Simulation summary

According to r2SCAN meta-GGA, tetragonal Sn$_{4}$Au$_{3}$IrBa$_{2}$ in #115 has an ε′(633 nm) of -7.9 and an imaginary part of the dielectric constant at a wavelength of 633 nm of 12. At the r2SCAN meta-GGA level, a tetragonal PtPd$_{3}$S$_{4}$(121) slab in #84 (S-terminated, with S and Pt beneath, from the bulk band edges) shows a surface ionization potential of 5.71 eV. According to r2SCAN meta-GGA, rhombohedral HfMgF$_{6}$ in #148 has an electron effective mass m* of 0.62 mₑ. At the r2SCAN meta-GGA level, tetragonal FeMo$_{4}$B$_{3}$ in #140 shows an average Mo Bader charge of 0.65 e, an average Fe Bader charge of 0.29 e and an average B Bader charge of -0.97 e. At the r2SCAN meta-GGA level, monoclinic Mn$_{9}$Ti$_{2}$Zr in #12 shows a DOS(E$_{F}$) of 0.62 per eV per atom. At the r2SCAN meta-GGA level, trigonal Sc$_{2}$O$_{3}$ in #164 shows a shear modulus of elasticity of 42 GPa and a Young's modulus of elasticity of 118 GPa. When Sc2O3 (Ia-3) is measured, the shear modulus is 90.5 GPa (on a polycrystal) and the Young's modulus is 229 GPa (powder, sonic resonance). At the MACE-MPA-0 (machine-learned potential) level, Pb4SnS3Se2 in I4/mmm (+1.2% biaxial strain in the (110) plane) shows an E$_{strain}$ of 2.788 meV per atom and an average in-plane stress (tensile positive) of 1.274 GPa. According to r²SCAN+rVV10, tetragonal Bi$_{2}$MgY in #129 has a CIELAB lightness L* of 76, an a* of 1, a color parameter b* of -1 and a chroma in the CIE L*a*b* colour space of 1. At the r2SCAN meta-GGA level, tetragonal PdMoNb in #129 (+2% (001) biaxial strain) shows a strain perpendicular to the (001) plane of -1.891 %. At the r2SCAN meta-GGA level, cubic AlScF$_{6}$ in #225 shows an electron density-of-states effective mass of 31 mₑ, an effective density of states in the conduction band at 300 K of 4.4e+21 per cm³, a splitting between the lowest and second-lowest conduction bands of 0.00 eV, a m$_{h}$* of 3.6 mₑ, a valence-band density-of-states effective mass of 17 mₑ and a 300 K effective density of valence-band states N$_{V}$ of 1.7e+21 per cm³. According to HSE06 hybrid DFT, the (11-20) surface of Na2Nb2(P2O7)3 in P63/m (ending in 4 O over 2 O (out of P2O2), half a plane of O, 2 P (out of P2O2) and P4O, from the bulk band edges) has an E$_{vac}$ − E$_{CBM}$ of 7.12 eV. At the N12-SX level, hexagonal SrHOI in #186 (-1% (0001) biaxial strain) shows a calculated direct band gap of 4.664 eV. At the DD-RSH-CAM level, Pd substituting for Ti in rutile TiO$_{2}$ in #136 (remark: further charges may be stable) shows an emission FWHM at 300 K for electron capture in charge state 0 of 0.73 eV. At the r2SCAN meta-GGA level, tetragonal AlRu$_{5}$Sc$_{2}$Si$_{2}$ in #127 shows a shear modulus of elasticity of 94.8 GPa, a Young's modulus of elasticity of 245 GPa, a transverse contraction ratio of 0.29, a calculated density of 7.63 g/cc, a bulk modulus (K) of 197 GPa and a universal anisotropy index A^U of 0.22. At the r²SCAN + SOC level, monoclinic BiCa$_{2}$F in #14 (remark: The undoped crystal's own electrons and holes change the coefficient by 10 μV/K or more up to 10¹⁸ per cm³ at 900 K, and the second set's often at heavier doping and lower temperature too. Those values hang on the gap, and on giving electrons and holes the same relaxation time. r2SCAN usually makes a gap too narrow) shows a Seebeck coefficient α (undoped, direction of maximum σ, T = 600 K) of 223 μV/K, a Seebeck coefficient α (undoped, direction of maximum σ, T = 900 K) of 172 μV/K, a thermopower S at 600 K (undoped, direction of second-highest electrical conductivity) of 111 μV/K, a thermopower S at 900 K (undoped, direction of second-highest electrical conductivity) of 152 μV/K, an intrinsic thermopower along the third most conductive direction at 600 K of -835 μV/K and an intrinsic thermopower along the third most conductive direction at 900 K of -765 μV/K. At the AMSET without the carriers' screening of phonons (r²SCAN's bands fitted to HSE06's, with spin-orbit coupling) level, tetragonal In$_{5}$AgTe$_{8}$ in #111 shows a μ$_{h}$ (AMSET, 600 K) of 18 cm2/V·s, a (S²σ)_max for hole doping (AMSET, T = 600 K) of 12.3 μW/(cm K²), a Seebeck coefficient calculated with AMSET at 600 K and a hole concentration of 10¹⁹ cm⁻³ of 353 μV/K, a peak p-type ZT at 600 K with an assumed lattice thermal conductivity of 0.37, a μ$_{h}$ (AMSET, 600 K, second-best axis) of 21 cm2/V·s and a polar optical phonon scattering rate of holes in the pure crystal at 600 K of 122.3 per ps. At the r2SCAN meta-GGA level, La5Cu5O13 in P4/m shows a net spin moment of 0.00 μ_B/atom. According to r²SCAN+rVV10, monoclinic BiSbTe$_{2}$Se$_{2}$ in #8 has a compression modulus of 26 GPa. According to r²SCAN+rVV10, orthorhombic InYbCaS$_{4}$ in #62 has a mean Bader basin volume V$_{Bader}$ of Ca of 13.6 Å3, a mean Bader basin volume V$_{Bader}$ of Yb of 14.4 Å3, a mean Bader basin volume V$_{Bader}$ of In of 19.1 Å3 and a mean Bader basin volume V$_{Bader}$ of S of 32.6 Å3. According to r²SCAN shifted to the HSE06 gap, delafossite CuTaN2 in R-3m has a n$_{⊥c}$ (λ = 589 nm) of 4.41 and a refractive index n in the crystallographic c direction at λ = 589 nm of 3.77. According to r²SCAN+rVV10, hexagonal Ca$_{4}$Li$_{4}$Sb$_{3}$As in #189 has a calculated density of 3.63 g/cc, a formation energy ΔE$_{cp}$ relative to the most competing phases of 29 meV per atom and a cohesive energy of the solid of 3.35 eV/atom. According to r2SCAN meta-GGA, CaPdAg4 in F-43m has a Ca 3d partial density of states at the Fermi level per eV per Ca atom of 0.23, a Pd 4d partial density of states at the Fermi level per eV per Pd atom of 0.16 and an Ag 4d partial density of states at the Fermi level per eV per Ag atom of 0.033. At the r²SCAN+rVV10 with HSE06 band edges level, I on Se's site in TeSe5 in C2 (site 4c at 0.11 0.61 0.34) shows a spectral width of the emission at T = 300 K (h⁺ capture, initial q = 0) of 0.31 eV. At the r2SCAN meta-GGA level, orthorhombic MgCa$_{2}$AsP in #36 shows an average phonon frequency of the Ca atoms of 167 cm^-1, an average phonon frequency of the Mg atoms of 254 cm^-1, an average phonon frequency of the As atoms of 141 cm^-1 and an average phonon frequency of the P atoms of 233 cm^-1. According to r²SCAN with HSE06 band edges, N on O's site in BiNbO4 in P-1 (site 2i at 0.42 0.45 0.23, in the growth that favours it most) has a ΔE$_{f}$(q = +2) with the Fermi energy at the VBM of 1.10 eV, a ΔE$_{f}$(q = 0) with the Fermi energy at the VBM of 3.57 eV and a ΔE$_{f}$(q = -1) with the Fermi energy at the VBM of 4.55 eV. According to the Boltzmann equation for a metal (on r²SCAN's electron-phonon coupling, with PBEsol's spin-orbit correction), cubic Cu$_{6}$PtLi in #225 (spin-orbit: if heavy) has a phonon contribution to the electrical resistivity at 300 K at the r2SCAN level, with any spin-orbit coupling (SOC) correction included of 6.24 uOhm cm, a lowest principal value of ρ$_{e}$-ph at 300 K from r2SCAN with any correction for spin-orbit interaction of 6.24 uOhm cm, a r2SCAN electrical resistivity anisotropy ratio (max/min, including any SOC correction) of 1.00, an electron mean free path λ at 300 K (r2SCAN, with any SOC correction) of 21.6 nm, a Drude relaxation time at 300 K of 28.8 fs and a ρ(300 K) for 8 nm × 8 nm wire (r2SCAN, SOC-corrected where applicable) of 22.3 uOhm cm. According to r2SCAN meta-GGA, La4Fe3IrSi4 in P-4m2 has a normalized volume derivative of the magnetic moment, (V/M)(dM/dV) of 0.13. According to r2SCAN meta-GGA, triclinic V$_{2}$MgTe$_{2}$O$_{10}$ in #2 has an abs(C$_{Q}$) for V of 6.25 MHz, a frequency of the uppermost V NQR line of 1.29 MHz, a V$_{zz}$(Te) of -47.8 ×10²¹ V/m² and a η$_{Q}$(Te) of 0.31. According to r2SCAN meta-GGA, tetragonal SnAgSe$_{2}$ in #123 has a shortest Ag–Se distance of 2.82 Å and a shortest Sn–Se distance of 2.82 Å. According to r²SCAN+U+rVV10, triclinic VNaI$_{4}$ in #2 has an in-plane m$_{h}$* of 0.88 mₑ, a valence-band density-of-states effective mass of 2.0 mₑ, a 300 K effective density of valence-band states N$_{V}$ of 7.1e+19 per cm³, a spacing between the uppermost valence band and the next one of like spin of 0.07 eV and an absolute energy difference between the majority- and minority-spin VBMs of 0.08 eV. According to r²SCAN+rVV10, amorphous (Al$_{2}$O$_{3}$)$_{0.568}$(SiO$_{2}$)$_{0.305}$(Bi$_{2}$O$_{3}$)$_{0.127}$ (remark: a learned potential made the glass; this method failed its lab check; its conductivities tend to be low) has an Allen–Feldman thermal conductivity κ$_{AF}$ at T = 600 K of 1.22 W/m·K. At the r²SCAN+rVV10 with HSE06 band edges level, a Th-site vacancy in triclinic Rb$_{4}$Th$_{2}$P$_{6}$Se$_{18}$ in #2 (Wyckoff position 2i (0.19, 0.78, 0.28)) (remark: further charges may be stable) shows a zero-phonon line for electron capture in charge state -1 of 1.22 eV, a Franck-Condon shift d$_{FC}$ for capture of an electron by a center of charge -1 of 0.45 eV, an average phonon energy ⟨ħω⟩ for electron trapping at a defect of charge -1 of 23 meV, a lower limit of the Huang-Rhys parameter for electron capture at q = -1 of 19.3, a classical activation energy for non-radiative electron capture by a centre of charge -1 of 0.33 eV and an emission maximum assuming radiative electron capture by a center of charge -1 of 0.77 eV.